Calculated properties

| Formula | Symmetry | Case | Theory | Remark | Volume [Å³ per atom] | lab value |
|---|---|---|---|---|---|---|
| tetragonal BaPtIn5 | P4/mmm, #123 | - | MACE-MPA-0 (machine-learned potential) | - | 27 | - |
| trigonal W2MoS2Se2Te2 | P3m1, #156 | - | LDA | - | 21 | - |
| RbPCl6 | C2/c | - | r2SCAN+rVV10 | - | 25 | - |
| rhombohedral Cu2CrCl6 | R3, #146 | - | r2SCAN+rVV10 | doubtful | 21 | - |
| trigonal AuAgCl6 | P312, #149 | - | r2SCAN | - | 24 | - |
| rhombohedral Mg2ZnBe3As3H3 | R3, #146 | - | r2SCAN | - | 14 | - |
| trigonal La3LuO6 | P3m1, #156 | under an applied pressure of 15 GPa | PBEsol | - | 14 | - |
| orthorhombic BeZnS2 | Pmn21, #31 | - | PET-OMat-S+D3(BJ) (machine-learned potential) | - | 16 | - |
| rutile iridium(IV) oxide | - | -2% strain applied along the [110] axis | PBEsol | - | 10 | unstrained IrO2 (P42/mnm): volume = 10.68 Å³/atom (diffraction) |
| cubic FrPdF3 | Pm-3m, #221 | - | r2SCAN | - | 17 | - |
| tetragonal KBaSb | P4/nmm, #129 | - | rVV10 | - | 49 | - |
| rhombohedral Sc4Pt3In | R-3m, #166 | - | OFR2 | - | 18 | - |